Crystal, Symmetry, Case, measured, Functional, Result
Bi4Y5S, I4/m, -, -, r2SCAN+rVV10, PDOS(EF) of yttrium 4d orbitals per eV per atom of Y 0.38; PDOS(EF) of bismuth 6s orbitals per eV per atom of Bi 0.002; PDOS(EF) of bismuth 6p orbitals per eV per atom of Bi 0.080; PDOS(EF) of sulfur 3p orbitals per eV per atom of S 0.028
Bi3Ca6P, P21/c, -, -, r2SCAN+rVV10, mh* (17° from c*) 0.47 m_0; hole effective mass along the b axis 1.3 m_0; hole mass 17° off the a-axis 2.8 m_0
Ag2MnGeTe4, Pmn21, -, -, r2SCAN+rVV10, elastic stiffness constant C44 12.1 GPa; elastic stiffness constant C55 10.5 GPa; elastic stiffness constant C66 10.6 GPa
Co2KRbCl8, P-1, -, -, HSE, calculated band-gap energy 2.52 eV
Li5SiN3, C2/c, -, -, r²SCAN, shortest Si–N bond length 1.74 Å; shortest Li–N bond length 1.91 Å
Be2CaAs2, P-3m1, at T = 300 K, -, r²SCAN, cubic-to-harmonic force ratio in percent at classical thermal displacements 20; percentage contribution of four-phonon processes to the scattering of heat-carrying phonons 12; coherences' conductivity κC as a percentage of total lattice thermal conductivity 0.00
RhHf, Pm-3m, -, "formation enthalpy -192 kJ/mol, or -0.996 eV per atom", optB86b-vdW, enthalpy of formation -0.84 eV/atom
Ga2In2BAs5, Cm, uniaxially strained by -2% along [100], -, r²SCAN, calculated band-gap energy 0.43 eV